{"compound": "AsPO2F6", "space_group": "#2", "method": "r2SCAN+D3(BJ)", "remark": "without LO-TO splitting", "top optical phonon [cm-1]": 1205}
{"compound": "Ru4IrRhSi2", "space_group": "#115", "method": "PET-OMat-S (machine-learned potential)", "remark": "without LO-TO splitting", "top optical phonon [cm-1]": 297}
{"compound": "SnHf2SiO8", "space_group": "#12", "method": "PET-OMAD-S (machine-learned potential)", "remark": "without LO-TO splitting", "top optical phonon [cm-1]": 798}
{"compound": "Rb2PdH6", "space_group": "#225", "system": "under uniaxial strain of -1.6% in the [110] direction", "method": "GGA-PBEsol", "remark": "without LO-TO splitting", "top optical phonon [cm-1]": 1952}
{"compound": "CdZn6Te7", "space_group": "#160", "method": "PET-OMAD-S (machine-learned potential)", "remark": "without LO-TO splitting", "top optical phonon [cm-1]": 200}
{"compound": "LiInMo3O8", "space_group": "#156", "method": "r2SCAN+U", "remark": "without LO-TO splitting", "top optical phonon [cm-1]": 791}
{"compound": "dilead trioxide", "space_group": "#14", "system": "at 16 GPa", "method": "r²SCAN", "remark": "without LO-TO splitting", "top optical phonon [cm-1]": 651}
{"compound": "Ba3BPS7", "space_group": "Pnma", "method": "r2SCAN+rVV10", "remark": "without LO-TO splitting", "top optical phonon [cm-1]": 870}
{"compound": "KVOF4", "space_group": "#14", "method": "r²SCAN", "remark": "without LO-TO splitting", "top optical phonon [cm-1]": 1074, "observed": "highest zone-centre phonon = 1019 cm⁻¹ (Raman)"}
{"compound": "potassium disulfate", "space_group": "#15", "method": "r²SCAN", "remark": "without LO-TO splitting", "top optical phonon [cm-1]": 1290}
{"compound": "SrBi2PbO6", "space_group": "R3", "method": "SevenNet-0 (machine-learned potential)", "remark": "without LO-TO splitting", "top optical phonon [cm-1]": 467}
{"compound": "La2AuSb", "space_group": "#123", "method": "GGA-PBEsol", "remark": "without LO-TO splitting", "top optical phonon [cm-1]": 146}